{"compound": "C1 Ge1 Sn2", "space_group": "P63mc", "method": "DFT-PBEsol", "remark": "without LO-TO splitting", "highest zone-center phonon frequency [cm⁻¹]": 530}
{"compound": "Ag2 Bi1 O3", "space_group": "Pnn2", "method": "DFT (r2SCAN)", "remark": "without LO-TO splitting", "highest zone-center phonon frequency [cm⁻¹]": 511}
{"compound": "Ga2 Mg1 Ti1", "space_group": "P4/mmm", "method": "hybrid DFT (HSE06)", "remark": "without LO-TO splitting", "highest zone-center phonon frequency [cm⁻¹]": 328}
{"compound": "Fe1 Na1 O6 Sb2", "space_group": "R3", "method": "PET-OMat-S (machine-learned potential)", "remark": "not the ground state; without LO-TO splitting", "highest zone-center phonon frequency [cm⁻¹]": 665}
{"compound": "scandium iodide (ScI3)", "space_group": "R-3", "system": "+3% biaxial strain in the (0001) plane, other dimensions held", "method": "DFT (LDA)", "remark": "without LO-TO splitting", "highest zone-center phonon frequency [cm⁻¹]": 254}
{"compound": "Ba2 Ir1 O4", "space_group": "I4/mmm", "system": "-1% biaxial strain in the (110) plane", "method": "DFT (r2SCAN)", "remark": "without LO-TO splitting", "highest zone-center phonon frequency [cm⁻¹]": 561}
{"compound": "indium phosphate (InPO4)", "space_group": "Cmmm", "method": "DFT (r2SCAN)", "remark": "without LO-TO splitting", "highest zone-center phonon frequency [cm⁻¹]": 877}
{"compound": "Ge4S3Te", "space_group": "R3m", "method": "PET-OMAD-S (machine-learned potential)", "remark": "without LO-TO splitting", "highest zone-center phonon frequency [cm⁻¹]": 313}
{"compound": "indium arsenide (InAs)", "space_group": "P4/nmm", "observed": "InAs (F-43m): highest zone-centre phonon 221.8 cm⁻¹ (polycrystal, 295 K, micro-Raman)", "method": "HSE06+D3(BJ)", "remark": "without LO-TO splitting", "highest zone-center phonon frequency [cm⁻¹]": 198}
{"compound": "Al1 As1 P1 Sc1", "space_group": "R3m", "system": "+1% biaxial strain in the (11-20) plane, other dimensions held", "method": "DFT (r2SCAN)", "remark": "without LO-TO splitting", "highest zone-center phonon frequency [cm⁻¹]": 411}
{"compound": "KAg2PO3S", "space_group": "Cm", "method": "DFT-PBEsol", "remark": "without LO-TO splitting", "highest zone-center phonon frequency [cm⁻¹]": 1084}
{"compound": "Be1 Li2 S4 Sn1", "space_group": "I-4", "method": "DFT-PBEsol", "remark": "without LO-TO splitting", "highest zone-center phonon frequency [cm⁻¹]": 530}
{"compound": "Ge2SiN4", "space_group": "Imma", "method": "DFT-PBEsol", "remark": "without LO-TO splitting", "highest zone-center phonon frequency [cm⁻¹]": 874}
{"compound": "Al1 In2 Mg1", "space_group": "I-4m2", "system": "+3% biaxial strain in the (001) plane", "method": "DFT-PBEsol", "remark": "without LO-TO splitting", "highest zone-center phonon frequency [cm⁻¹]": 203}
{"compound": "chalcopyrite CuAlS2", "space_group": "I-42d", "system": "-1.5% biaxial strain in the (110) plane", "observed": "unstrained CuAlS2 (I-42d): highest zone-centre phonon 446 cm⁻¹ (single crystal, 300 K, Raman scattering)", "method": "PET-OMAD-S (machine-learned potential)", "remark": "without LO-TO splitting", "highest zone-center phonon frequency [cm⁻¹]": 440}
{"compound": "ordered Sc0.5Al0.5N", "space_group": "P3m1", "system": "-2.4% biaxial strain in the (0001) plane", "method": "DFT (r2SCAN)", "remark": "without LO-TO splitting", "highest zone-center phonon frequency [cm⁻¹]": 796}
{"compound": "Al2 O6 V1 Zn1", "space_group": "C2/c", "method": "r²SCAN+U", "remark": "without LO-TO splitting", "highest zone-center phonon frequency [cm⁻¹]": 924}
{"compound": "Nb1 Sb1 Ti2", "space_group": "P4/mmm", "method": "DFT-PBEsol", "remark": "without LO-TO splitting", "highest zone-center phonon frequency [cm⁻¹]": 258}
{"compound": "Bi1 O1 S2 Sb1", "space_group": "P4/nmm", "system": "+3% biaxial strain in the (001) plane, other dimensions held", "method": "rVV10", "remark": "without LO-TO splitting", "highest zone-center phonon frequency [cm⁻¹]": 433}
{"compound": "Hg7 S5 Se2", "space_group": "R3m", "method": "DFT-PBEsol", "remark": "without LO-TO splitting", "highest zone-center phonon frequency [cm⁻¹]": 279}
{"compound": "2H-CuFeO2", "space_group": "P63/mmc", "observed": "CuFeO2 (delafossite 3R rhombohedral, R-3m): highest zone-centre phonon 692 cm⁻¹ (single crystal, 300 K, polarized micro-Raman)", "method": "r²SCAN+U", "remark": "without LO-TO splitting", "highest zone-center phonon frequency [cm⁻¹]": 727}
{"compound": "Al3 Pt1 Sr1", "space_group": "I4mm", "method": "DFT-PBEsol", "remark": "without LO-TO splitting", "highest zone-center phonon frequency [cm⁻¹]": 316}
{"compound": "Co1 Si1 Ta4", "space_group": "I422", "system": "+0.8% uniaxial strain along [110]", "method": "PET-OMat-S (machine-learned potential)", "remark": "without LO-TO splitting", "highest zone-center phonon frequency [cm⁻¹]": 406}
{"compound": "Se2 Te1", "space_group": "R-3m", "method": "r²SCAN+rVV10", "remark": "without LO-TO splitting", "highest zone-center phonon frequency [cm⁻¹]": 227}